Simulation summary

BaY2Cl8 in C2/c
functional: r2SCAN+rVV10
Ba 5p orbital occupancy per atom: 6.0
centre of gravity of the occupied Ba 5p states with respect to the top of the valence band: -10.65 eV
Y 4d orbital occupancy per atom: 1.6
Cl 3p orbital occupancy per atom: 5.5
centre of gravity of the occupied Cl 3p states with respect to the top of the valence band: -1.43 eV

NaBaAsF6 in P312
functional: r2SCAN meta-GGA
energy above the convex hull: 116 meV per atom
cohesive energy per atom: 4.21 eV per atom
ρ: 3.73 g/cm³

silver ferrite in C2/c, at 600 K
functional: r2SCAN+U
κL along a in a single 100 nm grain: 3.0 W/(m·K)
phonon thermal conductivity in the b direction inside one 100 nm grain: 3.9 W/(m·K)
lattice thermal conductivity κL of an individual 100 nm crystallite along the c axis: 4.4 W/(m·K)

HfSiO4, Ni migration by the interstitial mechanism, zircon-type, charge 0
functional: r2SCAN meta-GGA
remark: this method missed its lab check
diffusion barrier along [0 0 1]: 0.17 eV

Ru2BC in P-6m2, 1 + 1 superlattice
functional: AM05
electronic density of states near the Fermi level (within about 0.4 eV): 0.351 states/eV per atom

NbCo3Al2 in P4/mmm
functional: r2SCAN meta-GGA
remark: metallic, and in good metals electrons carry most of the heat
Pugh's ductility index (B/G): 1.50
speed of longitudinal sound waves: 6.51 km/s
transverse speed of sound: 3.86 km/s
Debye sound velocity vD: 4.28 km/s
T_Debye: 549 K
minimum lattice thermal conductivity κ_min: 1.5 W/(m·K)

In5N2As2Sb in R3m
functional: r2SCAN meta-GGA
volume per atom: 23.9 Å3/atom

C4H8Cl2CoO2 in C2/c, at 300 K
functional: r2SCAN+rVV10
frequency at which the normalised accumulated lattice thermal conductivity reaches 50%: 47 cm⁻¹

ZnNiO2 in Pmmm
functional: PET-OMat-S (machine-learned potential)
elastic Debye temperature θD: 518.7 K

TaNbVO6 in P-31c
functional: r2SCAN+SOC
Ta orbital magnetic moment (spin quantization axis along [120]): -0.003 μB
V orbital magnetic moment (spin quantization axis along [120]): -0.031 μB

CsCl-type zirconium cobalt
functional: r2SCAN meta-GGA
average vibrational frequency of the zirconium atoms: 163 cm⁻¹
average vibrational frequency of the cobalt atoms: 161 cm⁻¹

W9C4 in R32, (10-11) surface
functional: r2SCAN meta-GGA
surface energy σ: 2.88 J/m²

SrNiSb in C2/m
functional: r2SCAN+rVV10
remark: metallic, and in good metals electrons carry most of the heat
Pugh's ductility index (B/G): 2.31
speed of longitudinal sound waves: 3.68 km/s
transverse speed of sound: 1.93 km/s
Debye sound velocity vD: 2.16 km/s
T_Debye: 219 K
minimum lattice thermal conductivity κ_min: 0.49 W/(m·K)

silver chromium diselenide in P-3m1
functional: r2SCAN meta-GGA
volume per atom: 19.8 Å3/atom
measured: AgCrSe2 (R3m): volume 20.66 Å³/atom (4 K, diffraction)

TiVGe2Si2 in F222
functional: GGA-PBEsol
calculated band gap: 0.00 eV

BaFeSi4O10 in P4/nmm
functional: r2SCAN+U
hole effective mass in the ab plane: 32 m0

skutterudite iridium triarsenide, (310)-oriented surface, As termination above 2 As and 2 As, from the bulk band edges
functional: r2SCAN meta-GGA
surface electron affinity χ: 4.10 eV

HgCo2Cl6 in C2/c
functional: r2SCAN+U+rVV10
Néel temperature: 17 K
magnetic transition temperature from mean-field theory (MFT): 42 K
Curie–Weiss θ: -42 K
magnon band width: 7.4 meV
highest magnon speed: 3.4 km/s
slowest magnon speed: 1.4 km/s

RbInS2 in I4/mcm
functional: r2SCAN+rVV10 and r2SCAN
dimensionless Fröhlich coupling strength for electrons: 1.10
electron polaron binding energy: 35 meV
effective mass of the electron polaron: 0.37 m0
hole–LO-phonon Fröhlich coupling αh: 2.22
binding energy E_pol of a hole polaron: 72 meV
polaron-renormalized hole effective mass: 2.1 m0

NaAu3TiSe4 in P-43m
functional: r2SCAN+rVV10
energy separation between the two highest valence bands: 0.00 eV

ScRhBi2 in P4/nmm
functional: r2SCAN meta-GGA
D(EF): 0.52 per eV per atom

Nb2HgC in P-3m1
functional: r2SCAN meta-GGA
shear modulus of elasticity: 71 GPa
elastic modulus (E): 185 GPa

MoVS2Se2 in P3m1, at 4 GPa
functional: r2SCAN meta-GGA
magnetic moment: 0.16 Bohr magnetons per atom

Pd2Pt4Cu3 in P3m1
functional: r2SCAN meta-GGA
spectral reflectance R(λ) at 450 nm: 62 %
spectral reflectance R(λ) at 550 nm: 67 %
spectral reflectance R(λ) at 633 nm: 70 %
spectral reflectance R(λ) at 650 nm: 70 %